Al7BN8 in Cm, interstitial nitrogen by HSE → ZPL position for hole capture by a center of charge -1 2.55 eV, Franck–Condon shift for hole capture at charge -1 1.28 eV, average phonon energy for hole capture in charge state -1 85 meV, lower bound on the Huang–Rhys factor S for hole capture in charge state -1 15.1, classical activation energy for non-radiative capture of a hole by the defect with charge -1 0.31 eV, emission peak energy for radiative hole capture in charge state -1 1.27 eV
Cs3UF7 in Cm by HSE → maximum magnitude of the atomic-sphere moment μ(U) 1.67 μB
CrCo6Al5 in Cmmm by r²SCAN → shear modulus μ 113 GPa, Young's modulus 281 GPa, Poisson's ratio (μ) 0.25, D_calc 6.55 g/cm^3, bulk modulus (K) 186 GPa, elastic anisotropy index Aᵁ 0.98
wurtzite GaN in P63mc, B on Ga's site next to Mn on Ga's site by HSE → (2+/+) defect level above the top of the valence band 0.64 eV, (2+/+) defect level below the bottom of the conduction band 2.56 eV, (+/0) defect level above the top of the valence band 0.87 eV, donor ionization energy (+/0) 2.33 eV, acceptor ionization energy (0/-) 1.65 eV, (0/-) defect level below the bottom of the conduction band 1.55 eV
Na4HgAs2 in R-3m by r²SCAN+rVV10 → √⟨u²⟩ per Cartesian component for Na at 0 K 0.077 angstrom, √⟨u²⟩ per Cartesian component for Hg at 0 K 0.043 angstrom, √⟨u²⟩ per Cartesian component for As at 0 K 0.049 angstrom
Na6OSe2 in P-3m1 by HSE → calculated lowest direct bandgap 2.54 eV, calculated band gap including spin-orbit coupling 2.45 eV
fcc Pt(111) on a tetragonal NbO2(101) substrate by r²SCAN+rVV10 → shortest interatomic distance across the interface 2.06 angstrom, interface dipole potential 2.28 eV
MnGaF5·2H2O in Imma by r²SCAN+U (remark: without LO-TO splitting) → highest Γ-point phonon frequency 3629 cm^-1
Na2AgSb in Cmcm by r²SCAN with spin–orbit coupling (remark: The undoped crystal's own electrons and holes change the coefficient by 10 μV/K or more up to 10¹⁸ per cm³ at 900 K, and the second set's often at heavier doping and lower temperature too. Those values hang on the gap, and on giving electrons and holes the same relaxation time. r2SCAN usually makes a gap too narrow. HSE06 gives these bands a gap of 0.99 eV) → Seebeck coefficient S (undoped, DOS scattering, 600 K) -339 uV/K, Seebeck coefficient S (undoped, DOS scattering, 900 K) -340 uV/K
WMo3S8 in P-6m2 by vdW-DF3-opt1 → formation energy from the elements -1.1 eV/atom
CuMn4O8 in C2/m by HSE → calculated lowest direct bandgap 2.61 eV
Y2Pt8As in Amm2 by r²SCAN → ħω_p 3.39 eV, Fermi velocity vF (rms) 4.45 ×10⁵ m/s, figure of merit ρ0λ 20.5 ×10⁻¹⁶ Ω m², lowest Drude plasma frequency 2.88 eV, largest principal plasma frequency 3.69 eV, ρλ product along the best axis 16.9 ×10⁻¹⁶ Ω m²
orthorhombic BaSi2, temperature: 300, doping: 20 by a constant relaxation time in r²SCAN with spin-orbit coupling → S (n-type, 10²⁰ cm⁻³, 300 K, constant τ) -177 uV/K, Seebeck coefficient at room temperature and a hole concentration of 10²⁰ cm⁻³ in the constant relaxation time approximation 129 uV/K
Ca3YPd8 in R3m by r²SCAN → ρλ figure of merit along the worst transport axis 16.5 ×10⁻¹⁶ Ω m²
AgCdInS3(100) in Cc by r²SCAN+rVV10 (remark: may be polar) → surface energy 0.6 J m⁻²
YRu3AlBi in P-6m2 by MGGAC → net magnetization 0.2 μB/atom
TiS3 in P21/m by r²SCAN+rVV10 → pressure coefficient of the highest-frequency mode -0.4 cm-1/GPa, mode Grüneisen parameter of the highest-frequency phonon -0.03, minimum of −∂ln ωi/∂ln V over modes with ωi ≥ 50 cm-1 -0.05, bulk modulus 39 GPa
MoIr3 in P63/mmc by r²SCAN-L → near-Fermi-level density of states (DOS, window half-width ≈ 0.2 eV) 0.644 states/eV per atom
Zn3P2S8 in P-4n2 by HSE → calculated band gap 3.5 eV; vs experiment: band gap = 3.12 eV (optical)
MoRuAl in I4mm, zinc-on-aluminum substitution, site fraction 1/9 by r²SCAN → near-Fermi-level density of states (DOS, window half-width ≈ 0.4 eV) 0.505 states/eV per atom
Cs(NH3)NH2 in Pnma by r²SCAN → Cs 5p electron count per atom (filled states) 6.0, centroid of the occupied Cs 5p PDOS (E_VBM = 0) -8.16 eV, N 2p electron count per atom (filled states) 4.4, centroid of the occupied N 2p PDOS (E_VBM = 0) -3.74 eV, H 1s electron count per atom (filled states) 0.5, centroid of the occupied H 1s PDOS (E_VBM = 0) -6.52 eV
PrBO3 in Pnma, Be on B's site by r²SCAN with HSE06 band edges → emission linewidth at room temperature for electron capture by the 0 charge state 0.79 eV
gamma''-NbNi3 in I4/mmm, at 600 K by r²SCAN → phonon frequency at which cumulative κ_lat reaches 50% of the total 141 cm^-1, phonon frequency at which cumulative κ_lat reaches 90% of the total 206 cm^-1
Li3GdSb2 in P-3m1, temperature: 600 K by r²SCAN → phonon thermal conductivity (κph) 2.2 W/m·K, isotopically pure κph 2.2 W/m·K, lattice thermal conductivity κL for 100 nm grains 1.7 W/m·K, lattice thermal diffusivity (D_lat) 1.2 mm²/s, CV per unit volume 1.87 MJ/(m³ K), heat-capacity-weighted phonon–phonon linewidth in per cent of frequency 6.8
GdY2PtAu2In3 in Amm2 by r²SCAN → ⟨q_Bader⟩(Gd) 1.59 e, ⟨q_Bader⟩(Y) 1.74 e, ⟨q_Bader⟩(Pt) -1.63 e, ⟨q_Bader⟩(Au) -1.77 e, ⟨q_Bader⟩(In) 0.03 e
ordered Cd0.25Zn0.75O(100) in Pmn21, CdZnO2 termination above O and, on the other side, O termination above 2 Zn by r²SCAN → mean specific surface energy 1.07 J m⁻², average of the principal surface stresses (mean of both faces, tension positive) -0.5 N/m
BaSrTa2O7 in Immm by r²SCAN → √⟨u²⟩ per Cartesian component for Ba at 298 K 0.089 angstrom, √⟨u²⟩ per Cartesian component for Sr at 298 K 0.083 angstrom, √⟨u²⟩ per Cartesian component for Ta at 298 K 0.058 angstrom, √⟨u²⟩ per Cartesian component for O at 298 K 0.087 angstrom
InP/In0.4375Al0.125Ga0.4375As0.9375P0.0625 on InP(001) by HSE06 with spin–orbit coupling → CBM of the second layer relative to the first layer -0.114 eV, VBM of the first layer relative to the second layer -0.395 eV, calculated Eg(first layer) 1.384 eV, calculated Eg(second layer) 0.876 eV
I-42d ZnGeP2(110) on I-42d ZnSiAs2(110) by r²SCAN+rVV10 with dielectric-dependent hybrid r²SCAN band edges (remark: not checked against measurements) → VBM of the film relative to the substrate -0.21 eV, CBM of the film relative to the substrate -0.10 eV
C6H2B2Cl2Se4 in P-1 by r²SCAN+D3(BJ)-ATM (remark: doubtful) → directional harmonic mean hole mass ⟨1/mh*⟩⁻¹ 3.323 m_e
hexagonal ZrB2(0001) on a GaSe(0001) [P63/mmc] substrate by r²SCAN+rVV10 (remark: this method failed a lab check: work of separation) → work of interfacial separation 1.71 J m⁻²
NbCoAs in Pnma by r²SCAN → maximum local moment m_max 0.84 μB, magnetization 0.23 T, abs(P(EF)) 6 %, E(lowest non-FM order) − E(FM) 23 meV per magnetic atom